| crystal | space group | case | method | atomic volume [A^3/atom] | expt. |
|---|---|---|---|---|---|
| TlZnCrO4(OH) | Pnma | - | r2SCAN+rVV10 | 12 | - |
| UO3 | I4/mcm | - | r2SCAN | 18 | UO3 (Pm-3m): volume 18.06 Å³/atom (diffraction) |
| AuKNa | Pnma, orthorhombic | - | r2SCAN | 31 | - |
| BBe2F2HO3 | P2, monoclinic | - | HSE06 | 11 | - |
| AlK2LiP2 | Ibam, orthorhombic | - | r2SCAN | 23 | - |
| Sc2Cr3O12 (scandium(III) chromate) | Pbcn, orthorhombic | - | r2SCAN | 16 | - |
| wurtzite boron monophosphide | - | under biaxial strain of +0.8% in the (11-20) plane | PBEsol | 12 | unstrained BP (F-43m): volume 11.68 Å³/atom (diffraction) |
| Pd3Sr | Pm-3m, cubic | - | r2SCAN | 19 | - |
| RbYOSe | Pmm2 | - | PBE | 31 | - |
| AgI6LiPd | R3, rhombohedral | - | r2SCAN+rVV10 | 32 | - |
| V3S4 | P63/m | no spin | r2SCAN | 17 | V3S4 (P63/m): volume 16.91 Å³/atom (170 K, diffraction) |
| ordered RuGe0.25Si0.75 | R3, rhombohedral | - | PBEsol | 13 | - |
| B2 AuLu | - | - | r2SCAN | 22 | volume 21.35 Å³/atom (diffraction) |
| NaAu3Se2 | C2/m | - | r2SCAN | 25 | - |
| InOCl | Pmmn | - | optB86b-vdW | 20 | - |
| ordered In0.5Ga0.5N | P-4m2, tetragonal | - | PET-OMAD-S (machine-learned potential) | 13 | - |
| AuGa4 | Ccce, orthorhombic | - | r2SCAN | 18 | - |
| MgO | Fm-3m | - | PBE+D4 | 10 | volume 9.31 Å³/atom (296 K, diffraction) |
| Ba3Ge5 | Cmcm, orthorhombic | - | r2SCAN | 29 | - |
| AsCa2LuO6 | R-3, rhombohedral | - | r2SCAN | 12 | - |
| CaTa2O6 | Pmc21 | - | PBE | 13 | CaTa2O6 (Pnma): volume 12.41 Å³/atom (diffraction) |
| Ti2Co2SnSb | I-42d | - | PBE | 17 | - |
| NaCl-type scandium monoarsenide | - | - | r2SCAN | 21 | volume 20.39 Å³/atom (diffraction) |
| Li2Se4UZr | R-3m, rhombohedral | - | r2SCAN | 22 | - |